DFT results

| Compound | Symmetry | Theory | Remark | Result | measured |
|---|---|---|---|---|---|
| rhombohedral KNbO6W | No. 160 | DFT-HSE06 | - | computed direct gap E_g^dir 3.40 eV; computed electronic band gap E_g with SOC included 3.32 eV | - |
| tetragonal barium copper sulfur fluoride | No. 129 | r2SCANh | - | computed direct gap E_g^dir 2.60 eV; mass density 5.51 g/cm3; signed distance to the hull of all other phases (positive above) -17 meV per atom | band gap = 3.2 eV (optical measurement) |
| trigonal RbSTl | No. 156 | DFT-HSE06 | - | computed direct gap E_g^dir 2.25 eV | - |
| trigonal B2Nb3O12Rb3 | No. 157 | DFT-HSE06 | - | computed direct gap E_g^dir 4.11 eV | - |
| monoclinic Al3B2O20P5 | No. 5 | DFT-HSE06 | - | computed direct gap E_g^dir 8.11 eV | - |
| tetragonal AlCd2NaO4 | No. 121 | DFT-r2SCAN | - | computed direct gap E_g^dir 2.11 eV | - |
| triclinic Hf5O13Sc2 | No. 1 | DFT-HSE06 | - | computed direct gap E_g^dir 6.18 eV | - |
| orthorhombic thallium chloride | No. 63 | DFT-HSE06 | - | computed direct gap E_g^dir 3.06 eV | TlCl (Pm-3m): smallest direct gap = 3.42 eV |
| orthorhombic CaCl6Ra2 | No. 71 | DFT-HSE06 | - | computed direct gap E_g^dir 6.37 eV | - |
| monoclinic bromine monochloride | No. 12 | DFT-HSE06 | - | computed direct gap E_g^dir 2.78 eV | - |
| Rb2(Cl3)(ClO4) | I-42m | DFT-HSE06 | - | computed direct gap E_g^dir 4.53 eV; mass density 2.42 g/cm3; signed distance to the hull of all other phases (positive above) 88 meV per atom | - |
| Mg2TcO4 | Imma | DFT-HSE06 | - | computed direct gap E_g^dir 3.16 eV; mass density 4.54 g/cm3 | - |
| PdPtI4 | P-1 | DFT-HSE06 | - | computed direct gap E_g^dir 1.52 eV | - |
| orthorhombic lithium oxide | No. 63 | DFT-HSE06 | - | computed direct gap E_g^dir 5.93 eV | - |
| trigonal Cl6ErY | No. 147 | DFT-HSE06 | 4f levels left out | computed direct gap E_g^dir 5.10 eV | - |
| orthorhombic AlGaN2 | No. 33 | DFT-HSE06 | - | computed direct gap E_g^dir 4.40 eV | - |